copper ditelluride (Pa-3, cubic) by PBEsol with spin–orbit coupling => plasma frequency ωp 3.1 eV, vF,rms 0.42 ×10⁶ m/s, DOS at EF summed over both spin channels 0.48 per eV per atom, λ 0.49, transport electron-phonon coupling constant 0.52, phonon energy ħω where cumulative λtr(ω) reaches λtr/2 8.9 meV; vs experiment: electron–phonon coupling constant = 0.5 (by McMillan's formula, from Tc and the Debye temperature)